Simulation summary

zinc(II) selenide, W<sub>i</sub> migration, q=+3, unpaired electrons: 3 | RPA+ on r2SCAN's orbitals (remark: this method missed its lab check) | E<sub>m</sub> (3D) 1.57 eV
Y4Ni3RuSi4 in P-4m2 | r2SCAN | C11 192 GPa | C12 61.0 GPa | C13 79.1 GPa | C33 114 GPa | C44 63.5 GPa | C66 92.6 GPa
AsPTiZr in P6<sub>3</sub>mc, hexagonal | r2SCAN | EFG V<sub>zz</sub> (P) 0.89 ×10²¹ V/m² | η of the EFG at P 0.00
La<sub>2</sub>NiRhZn<sub>4</sub> in Amm2, orthorhombic | r2SCAN | reflection dip wavelength λ<sub>dip</sub> 650 nm | dip reflectance 51 %
SnS on ZrNCl | r2SCAN+rVV10 with HSE06 band edges (remark: unreliable, as it has next to no gap; this method failed a lab check: barrier for holes) | barrier height for holes going from ZrNCl to SnS -2.338 eV
Bi<sub>10</sub>O<sub>24</sub>Se<sub>3</sub> in C2, monoclinic | r2SCAN (remark: signs depend on the cell's orientation) | d<sub>23</sub> (SHG) 1.53 pm/V | d<sub>22</sub> (SHG) 0.60 pm/V | d<sub>16</sub> (SHG) -0.49 pm/V | d<sub>14</sub> (SHG) 0.25 pm/V
Cu<sub>2</sub>Te<sub>3</sub>Ti in C2/m, monoclinic, neutral Vac<sub>Te</sub>, site 4i at 0.42 0 0.64, Te-rich | r2SCAN | formation energy 2.64 eV
chromium monoarsenide in P6<sub>3</sub>/mmc, hexagonal | r2SCAN | volume per atom 16.7 Å³ per atom [observed: CrAs (Pnma): volume 15.57 Å³/atom (diffraction)]
C14 Laves phase Fe<sub>2</sub>Ta | revTPSS | magnetization M 0.29 Bohr magnetons per atom
Tl2PtBr4Cl2 in C2/m | r2SCAN+rVV10 | average atomic basin volume of thallium from Bader analysis 29.9 Å³ | average atomic basin volume of platinum from Bader analysis 15.2 Å³ | average atomic basin volume of bromine from Bader analysis 30.8 Å³ | average atomic basin volume of chlorine from Bader analysis 26.9 Å³
Ca<sub>2</sub>GePd<sub>6</sub> in C2/m, monoclinic, (001) facet, outermost layer 3 Pd, subsurface Ca | r2SCAN | electron work function 4.51 eV
tetragonal TiAl(101)/monoclinic LaTaO<sub>4</sub>(001) | r2SCAN+rVV10 | closest atomic contact across the interface 1.89 Å | interface dipole 1.53 eV